compound & space group & system & theory & remark & result & expt. \\
\hline
Ca$_{3}$MgGa$_{3}$ & #63 & - & r²SCAN & - & 450 nm reflectance 53 %; 550 nm reflectance 66 %; 633 nm reflectance 67 %; 650 nm reflectance 66 % & - \\
MoNi$_{3}$Pt$_{12}$ & #123 & - & r²SCAN & - & PDOS(E$_{F}$) of molybdenum 4d orbitals per eV per atom of Mo 1.27; PDOS(E$_{F}$) of nickel 3d orbitals per eV per atom of Ni 1.29; PDOS(E$_{F}$) of platinum 5d orbitals per eV per atom of Pt 0.89 & - \\
Sr$_{3}$La$_{3}$Ge$_{4}$ & #38 & - & r²SCAN & - & electron count per formula unit in the interstitial region 0.27 & - \\
MgCdSi$_{2}$As$_{4}$ & #82 & point defect V$_\text{As}$ & HSE & - & charge-state transition level (0/−1) referenced to the VBM 0.81 eV; charge-state transition level (0/−1) under the CBM 1.08 eV & - \\
Ti$_{3}$InO & #221 & - & r²SCAN & - & volume per atom 15 Å^3/atom & - \\
SrRuZnP & P4/nmm & - & r²SCAN & - & number of electrons in occupied 4d states per Ru atom 7.6; mean energy of the filled ruthenium 4d states measured from the Fermi level -2.91 eV; number of electrons in occupied 3d states per Zn atom 10; mean energy of the filled zinc 3d states measured from the Fermi level -7.22 eV; number of electrons in occupied 3p states per P atom 3.8; mean energy of the filled phosphorus 3p states measured from the Fermi level -4.33 eV & - \\
P-4m2 InGaP2(112) [zincblende (110)] on P-43m Cu3TaS4(110) & - & - & r2SCAN+rVV10 with HSE06 band edges & - & valence band offset ΔE$_{v}$ (positive if lower in Cu$_{3}$TaS$_{4}$) 0.423 eV; conduction band offset ΔE$_{c}$ (positive if lower in Cu$_{3}$TaS$_{4}$) -0.643 eV & - \\
Si$_{4}$N$_{2}$O$_{5}$ glass & - & holes trapped by the film itself & HSE & this method failed its lab check in oxides; a learned potential made the glass; HSE06 spreads holes too much in silica & CTL standard deviation across sites, (+1/0), relative to E$_{VBM}$ 0.18 eV & - \\
SrNbO$_{2}$ & #166 & - & vdW-DF-C09 & - & DOS within ~0.4 eV of E$_{F}$ 0.452 states/eV per atom & - \\
Y$_{2}$RhGa$_{3}$ & #8 & - & r²SCAN & - & mean Bader basin volume V$_{Bader}$ of Y 15.9 Å3; mean Bader basin volume V$_{Bader}$ of Rh 24.6 Å3; mean Bader basin volume V$_{Bader}$ of Ga 20.6 Å3 & - \\
KTiVCl6 & C2/c & - & r2SCAN+U+rVV10 shifted to the HSE06 gap & - & calculated onset energy in excess of the band gap E$_{g}$ 0.02 eV; energy at which direct absorption first reaches 10 per micrometre 2.38 eV; direct optical absorption coefficient α at λ = 589 nm 0.00 per μm; ideal solar cell efficiency for a 0.5 μm thick absorber with direct absorption only 7.5 % & - \\
ZnHfN$_{2}$ & #122 & - & r²SCAN & - & convex hull distance ΔE$_{hull}$ 86 meV per atom; cohesive energy per atom 5.44 eV atom⁻¹; ρ 8.40 g/cm3; E$_{form}$ (SOC) -1.088 eV atom⁻¹ & - \\
TiIrPtAu & #47 & - & HSE & - & transverse wave speed c$_{T}$ in a polycrystalline solid 2.649 km s⁻¹; Debye temperature derived from elastic moduli 355.8 K & - \\
CaBiO$_{3}$(001) slab & #14 & outermost layer O, subsurface O and 2 Bi and, on the other side, outermost layer CaO, subsurface CaO & r²SCAN & - & average surface energy 0.83 J/m^2; energy separation of unfilled surface states below the conduction-band bottom 0.60 eV; mean direction-averaged surface stress (tensile positive) 0.3 N/m & - \\
Ti$_{2}$BC & #38 & - & rev-vdW-DF2 & - & volume per atom 10 Å^3/atom & - \\
AsSF & #11 & electron self-trapping & r2SCAN+rVV10 & - & trapping energy 0.60 eV; depth of the level below the bottom of the conduction band 2.18 eV; distortion energy E$_{dist}$ 1.58 eV & - \\
Al$_{2}$Ti$_{2}$O$_{7}$ & #227 & - & N12 & - & enthalpy of formation -2.5 eV atom⁻¹ & - \\
LaTeS & #129 & - & r2SCAN+rVV10 & - & volume per atom 27 Å^3/atom & - \\
Al-terminated LiAlO$_{2}$ (101) (γ-LiAlO2 structure)–In (101) interface & - & - & r2SCAN+rVV10 & - & interface distance d$_{int}$ 1.96 Å & - \\
TaOI$_{2}$ & #12 & - & r2SCAN+rVV10 and r2SCAN & - & position of the strongest Raman peak 181 cm^-1; area percentage of the strongest Raman peak 30; Raman efficiency of the strongest peak 1700 ×10⁻⁹ per cm per sr; differential Raman cross section per unit volume summed over all lines 5800 ×10⁻⁹ per cm per sr; orientationally averaged clamped-ion permittivity 6.47 & - \\
β-cristobalite SiO$_{2}$ & #122 & - & HSE & - & calculated minimum direct band gap 7.590 eV & SiO2 (P42/mnm): optical gap 8.75 eV (single crystal, 290 K, optical absorption threshold) \\
Zn$_{2}$Se$_{3}$O$_{8}$ & #15 & - & r²SCAN & - & electron effective mass along [10−1] 0.47 mₑ; electron m* (∥ b) 3.2 mₑ; conduction-band effective mass at 5° from [101] 15 mₑ & - \\
RbGeIO6 & P312 & electrons & HSE06+SOC & - & absolute Seebeck coefficient S(T = 900 K) at doping level N = 1e+18 cm⁻³ -585 μV K⁻¹; absolute Seebeck coefficient S(T = 900 K) at doping level N = 1e+19 cm⁻³ -388 μV K⁻¹; absolute Seebeck coefficient S(T = 900 K) at doping level N = 1e+20 cm⁻³ -201 μV K⁻¹; absolute Seebeck coefficient S(T = 900 K) at doping level N = 1e+21 cm⁻³ -64 μV K⁻¹ & - \\
fcc Cu (111)/rhombohedral ZnTiO$_{3}$ (0001) interface & - & - & r2SCAN+rVV10 & - & shortest film–substrate distance 2.30 Å; interface dipole 0.635 eV & - \\
ScZrZn$_{2}$Ga$_{2}$ & #164 & - & r²SCAN & metallic, and in good metals electrons carry most of the heat & B/G 1.31; longitudinal sound velocity 5.68 km s⁻¹; S-wave velocity V$_{S}$ 3.49 km s⁻¹; v$_{m}$ 3.85 km s⁻¹; Debye temperature 445 K; κ$_{L}$,min 1.1 W/m·K & - \\
VMnRuPt & #47 & - & r²SCAN & - & average Bader charge of V 1.17 e; average Bader charge of Mn 0.75 e; average Bader charge of Ru -0.61 e; average Bader charge of Pt -1.31 e & - \\
HoCl2F & Immm & - & HSE & 4f levels left out & calculated smallest valence-to-conduction band separation at the same k-point 5.96 eV & - \\
BiFe$_{2}$SbO$_{6}$ & #36 & - & r²SCAN & - & volume per atom 14 Å^3/atom & - \\
RhZnGa$_{4}$ & #140 & - & r²SCAN & - & ħω_p (intraband, unscreened) 5.19 eV; minimum unscreened plasma energy over polarizations 5.03 eV; lowest plasmon energy 14.74 eV; localised surface plasmon Q factor (−ε$_{1}$/ε$_{2}$) for 633 nm light 0.28; solar absorptivity of the opaque material 35 %; VLT (10 nm film) 24 % & - \\
Ag$_{2}$S$_{2}$O$_{7}$ & #2 & hole carriers & HSE06+SOC & The holes are so heavy that they may hop rather than move in bands, which the calculation assumes & absolute Seebeck coefficient S(T = 900 K) at doping level N = 1e+18 cm⁻³ 834 μV K⁻¹; absolute Seebeck coefficient S(T = 900 K) at doping level N = 1e+19 cm⁻³ 635 μV K⁻¹; absolute Seebeck coefficient S(T = 900 K) at doping level N = 1e+20 cm⁻³ 437 μV K⁻¹; absolute Seebeck coefficient S(T = 900 K) at doping level N = 1e+21 cm⁻³ 239 μV K⁻¹ & - \\
K2RuOF4 & Pbam & - & r²SCAN & - & convex hull distance ΔE$_{hull}$ 0.0 meV per atom; cohesive energy per atom 4.22 eV atom⁻¹; ρ 3.69 g/cm3 & - \\
Fe$_{2}$BP$_{3}$O$_{12}$ & #176 & - & HSEsol & - & spin moment per Fe atom 4.02 μB & - \\